| Crystal | Space group | Theory | Remark | Result | experiment |
|---|---|---|---|---|---|
| Sr2Pd4In3 | Cmce | r2SCAN meta-GGA | - | E above hull 31 meV per atom; energy of cohesion 3.71 eV atom⁻¹; Fermi-level density of states 0.43 per eV per atom; bare linear specific-heat coefficient γb 9.09 mJ/(mol K²); ρ 7.97 g/cc | - |
| SrAg2GaAl | Imm2 | r2SCAN meta-GGA | - | E above hull 55 meV per atom; energy of cohesion 3.09 eV atom⁻¹; Fermi-level density of states 0.34 per eV per atom; bare linear specific-heat coefficient γb 3.95 mJ/(mol K²); ρ 6.00 g/cc | - |
| ZrFe | Pm-3m | r2SCAN meta-GGA | - | E above hull 119 meV per atom; energy of cohesion 5.21 eV atom⁻¹; Fermi-level density of states 0.45 per eV per atom; bare linear specific-heat coefficient γb 2.14 mJ/(mol K²); ρ 7.56 g/cc | - |
| Ba3Si2N2 | P2_1/m | r²SCAN+rVV10 | - | E above hull 150 meV per atom; energy of cohesion 4.58 eV atom⁻¹; Fermi-level density of states 0.21 per eV per atom; bare linear specific-heat coefficient γb 3.43 mJ/(mol K²); ρ 4.69 g/cc | - |
| ordered Sc0.125Ga0.875N | Cm | r2SCAN meta-GGA | - | vibrational entropy at 50 K 1.2 J/(mol K); vibrational entropy at 100 K 6.8 J/(mol K); vibrational entropy at 200 K 20.2 J/(mol K); vibrational entropy at 298 K 32.6 J/(mol K); vibrational entropy at 600 K 61.4 J/(mol K); vibrational entropy at 1000 K 85.2 J/(mol K) | - |
| Y4RhSb | P2_1/m | r2SCAN meta-GGA | - | E above hull 78 meV per atom; energy of cohesion 4.84 eV atom⁻¹; Fermi-level density of states 0.80 per eV per atom; bare linear specific-heat coefficient γb 11.28 mJ/(mol K²); ρ 5.88 g/cc; SOC-corrected formation energy -0.761 eV atom⁻¹ | - |
| hexagonal ScRuSi | - | r2SCAN meta-GGA | - | E above hull 0.0 meV per atom; energy of cohesion 5.97 eV atom⁻¹; Fermi-level density of states 0.21 per eV per atom; bare linear specific-heat coefficient γb 1.50 mJ/(mol K²); ρ 6.28 g/cc | ScRuSi (Pnma): Sommerfeld coefficient 12.09 mJ/(mol K²) (from 1.8 to 6 K, from the heat capacity, on a polycrystal) |
| NbFeRu2 | Fm-3m | r2SCAN meta-GGA | - | E above hull 0.0 meV per atom; energy of cohesion 6.15 eV atom⁻¹; Fermi-level density of states 0.28 per eV per atom; bare linear specific-heat coefficient γb 2.64 mJ/(mol K²); ρ 10 g/cc | - |
| ZnInAlO4 | Cmcm | r²SCAN, harmonic, at constant volume | - | harmonic phonon specific heat Cph at 298 K using the r2SCAN functional 128.8 J/(mol K) | - |
| Sc3AuIn2 | P4/mmm | r2SCAN meta-GGA | - | E above hull 30 meV per atom; energy of cohesion 4.02 eV atom⁻¹; Fermi-level density of states 0.60 per eV per atom; bare linear specific-heat coefficient γb 8.46 mJ/(mol K²); ρ 7.25 g/cc; SOC-corrected formation energy -0.650 eV atom⁻¹ | - |
| 75ZrO2-25BaO glass (mol%) | - | r²SCAN+rVV10 | a learned potential made the glass | S_vib(300 K) 2.61 k_B per atom; zero-point vibrational energy (ZPVE) 62.2 meV per atom | - |
| Sr2Au2Al | C2/c | r2SCAN meta-GGA | - | E above hull 49 meV per atom; energy of cohesion 3.49 eV atom⁻¹; Fermi-level density of states 0.60 per eV per atom; bare linear specific-heat coefficient γb 7.10 mJ/(mol K²); ρ 7.50 g/cc; SOC-corrected formation energy -0.702 eV atom⁻¹ | - |